The element actinium has a first ionization energy of 5.38 eV.

The first ionization energy of Es is 6.37 eV.

For chlorine, the first ionization energy is 12.97 eV.

Thorium has a first ionization energy of 6.31 eV.

Lanthanum's first ionization energy is 5.58 eV.

The first ionization energy of hafnium is 6.83 eV.